First-principles data

| Formula | Space group | System | observed | Theory | Remark | Mean atomic volume [Å^3/atom] |
|---|---|---|---|---|---|---|
| SiSe2 | Ibam | at 6 GPa | SiSe2 (Ibam) at ambient pressure: volume 28.25 Å³/atom (diffraction) | PET-OMat-S+D3(BJ) (machine-learned potential) | doubtful: it relaxed to a cell whose proportions differ from the given one's by over 8% | 21.6 |
| Bi2O2Se | I4/mmm | +1.5% biaxial strain in the (110) plane | unstrained Bi2O2Se (I4/mmm): volume 18.49 Å³/atom (diffraction) | r2SCAN meta-GGA | - | 19.1 |
| Sr2HfPtO6 | Fm-3m | at 10 GPa | - | r2SCAN meta-GGA | - | 12.4 |
| ordered LiCdP0.5Sb0.5 | R3m | - | - | revPBE0 | - | 22.2 |
| AlH3 | R-3c | - | AlH3 (Pnnm): volume 9.52 Å³/atom (293 K, diffraction) | PET-OMATPES (a learned potential that was trained on r2SCAN), at its own relaxed structure and not DFT's | - | 8.3 |
| NbRu2 | Fd-3m | - | - | DFT (PBEsol) | - | 15.2 |
| Ca3Zn2Sb4 | C2/m | - | - | r2SCAN+rVV10 | - | 26.5 |
| LiGaS2 | I-42d | - | LiGaS2 (Pna21): volume 19.90 Å³/atom (diffraction) | rev-vdW-DF2 | - | 20.2 |
| Ca2(BO3)(OH)·H2O | P1 | - | - | r2SCAN meta-GGA | - | 10.8 |
| hexagonal diamond Si | P63/mmc | - | Si (Fd-3m): volume 20.02 Å³/atom (300 K, diffraction) | GFN1-xTB (tight binding) | - | 22.0 |
| LiSc2Ti2N5 | P41 | - | - | HSE06 hybrid DFT | - | 10.2 |
| K7CaY2B15O30 | R32 | - | volume 13.71 Å³/atom (296 K, diffraction) | r2SCAN meta-GGA | - | 13.9 |
| SrMg14NiO16 | Pmmm | - | - | r2SCAN+U | - | 9.9 |
| Li4Sn3V5O16 | P1 | - | - | r2SCAN+U | - | 10.8 |
| ordered Zr0.5Ti1.5Sb | Pmc21 | - | - | r2SCAN meta-GGA | - | 19.5 |
| Cs2CeGe3O9 | P63/m | - | - | r2SCAN meta-GGA | - | 18.1 |
| Mo | - | +1% uniaxial strain along [110] | unstrained Mo (Im-3m): volume 15.59 Å³/atom (diffraction) | r2SCAN meta-GGA | - | 15.7 |
| Mg2AgZn3 | R-3m | - | - | r2SCAN meta-GGA | - | 16.7 |
| SrPd2Zn9 | I41/amd | - | - | r2SCAN meta-GGA | - | 16.2 |
| Co5PdSe12 | C2/m | - | - | r2SCAN+rVV10 | - | 18.6 |
| AlB2 | P6/mmm | - | - | SevenNet-l3i5 (machine-learned potential) | - | 8.6 |
| In2Ga3P4Sb | R3m | -1.6% biaxial strain in the (0001) plane | - | DFT (PBEsol) | - | 23.3 |
| RbKCu2F8 | I-4 | - | - | r2SCAN meta-GGA | - | 14.8 |
| ordered AlAs0.2Sb0.8 | R3m | at 3 GPa | - | HSE06 hybrid DFT | - | 26.8 |
| TiVI6 | P-31m | - | - | r2SCAN+U+rVV10 | - | 36.0 |
| Hf2PdN | R-3m | - | - | TM | - | 15.0 |
| HgAs2 | Pna21 | - | - | HSE06 hybrid DFT | - | 27.5 |
| SrPtO3 | Pnma | - | - | r2SCAN meta-GGA | - | 12.5 |
| HfTiAs2 | P-3m1 | - | - | r2SCAN meta-GGA | - | 19.0 |
| AlAsO3 | R-3 | - | - | r2SCAN+rVV10 | - | 12.3 |
| hexagonal close-packed Y | - | - | volume 33.18 Å³/atom (diffraction) | DFT (PBEsol) | - | 31.3 |
| KBiCu2S3 | P-1 | - | - | r2SCAN meta-GGA | - | 22.4 |